Simulation summary

Formula  Space group  System  lab value  Method  Remark  Result
tetragonal CuInSe2(110)/tetragonal AgInS2(110) heterointerface, fit 2  -  -  -  r2SCAN+rVV10  not checked against measurements  valence offset (film less substrate) 0.76 eV; conduction offset (film less substrate) -0.02 eV
a-Te0.72Ge0.18Se0.1  -  -  -  r2SCAN+rVV10  a learned potential made the glass  harmonic heat capacity (500 K) 0.219 J/(g K); harmonic heat capacity (600 K) 0.219 J/(g K)
K2MnAuBr6  I4/m  -  -  r2SCAN with spin–orbit coupling  -  spin magnetisation 0.16 T
rhombohedral N8 Pm5 Sm3  No. 166  -  -  r2SCAN  -  mean electron effective mass 0.13 m_e
r-BN  -  -1% uniaxial deformation along [11-20]  unstrained BN (adamantine): thermal conductivity 760 W/(m K) (single crystal, 298 K); unstrained BN (hexagonal, P63/mmc): thermal conductivity 400 W/(m K) (in the basal plane, 298 K, bulk, approximate)  r2SCAN+rVV10  -  lowest optical phonon at the zone centre (negative if imaginary) 759.9 cm⁻¹; mean lattice thermal conductivity at 300 K 208.3 W/(m K); lattice thermal conductivity across the c axis at 300 K 308.1 W/(m K); mean lattice thermal conductivity at 300 K with a single isotope of each element 270.0 W/(m K)
tetragonal Cu1 La5 S8  No. 82  -  -  HSE06  -  calculated least direct gap 2.56 eV; calculated band gap with spin-orbit coupling 1.99 eV
CuNiTe  C2/m  -  -  r2SCAN+rVV10  -  exfoliation energy 29.1 meV/Å²; exfoliation energy 67 meV/atom; layer states at Fermi level 0.55 per eV per atom; layer work function 4.35 eV; layer thickness between outermost nuclei 4.47 Å
orthorhombic Au3 Eu1  No. 63  -  -  r2SCAN  -  net magnetic moment 0.0 μB/atom
monoclinic Se1 Ta1 Te1  No. 12  -  -  r2SCAN+D4  -  density 8.69 g/cm³; energy above competing phases 31 meV/atom; states at Fermi level 0.48 per eV per atom
Cs2KMn(CN)6  P21/c  -  -  r2SCAN  -  formation energy -0.2 eV/atom
SrBi5O9  P1  -  -  r2SCAN+rVV10 and HSE06  -  largest longitudinal e 2.56 C/m²; size of hydrostatic d 25.7 pC/N; largest longitudinal g 81.7 mV m/N; largest thickness coupling k2 12.8 %
Cu2MgSnS4  I-42m  -  -  r2SCAN with HSE06 band edges  -  p type limit above valence band 0.28 eV; n type limit below conduction band 0.54 eV
orthorhombic Hf4 Ir1 Pt3  No. 25  -  -  r2SCAN  -  width of hyperbolic range 0.00 eV; mean interband ε2 from 800 to 2500 nm 43
tetragonal As1 Ba2 H1  No. 129  -  -  GW (G₀W₀@HSE06)  -  calculated smallest direct gap 1.590 eV
hexagonal Al3 Co1 Sn2 Zr3  No. 189  -  -  r2SCAN  -  reflectance (450 nm) 49 %; reflectance (550 nm) 49 %; reflectance (633 nm) 53 %; reflectance (650 nm) 54 %
trigonal Pt1 S2 Te2 Ti1  No. 156  -  -  rVV10  -  formation energy -0.8 eV/atom
monoclinic Bi1 Ca2 O6 Zr1  No. 14  -  -  SevenNet-l3i5 (machine-learned potential)  -  lowest optical phonon at the zone centre (negative if imaginary) -26.87 cm⁻¹
Ta7W  R-3m  (11-20) surface  -  r2SCAN+rVV10  -  surface energy 3.0 J/m2
rhombohedral La1 P1 S1 Zn1  No. 166  -  -  PET-MAD-S 1.6 (machine-learned potential)  -  volume 23 Å³/atom
cubic Nb6 Pt1 Ru1  No. 200  -  -  r2SCAN  -  interband ε2 (3 eV) 19; interband ε2 (5 eV) 13
monoclinic B3 C1 Nb2 Zr4  No. 5  -  -  PBEsol  -  lowest optical phonon at the zone centre (negative if imaginary) 126.1 cm⁻¹
tetragonal B4 Ni1 Y1  No. 139  -  -  r2SCAN  -  plasma energy (a) 2.7 eV; plasma energy (c) 2.9 eV
chalcopyrite AgAlS2  No. 122  -  volume 20.80 Å³/atom (diffraction)  PBEsol  -  volume 21 Å³/atom
monoclinic Al4 C4 V1  No. 11  -  -  r2SCAN  -  formation energy -0.2 eV/atom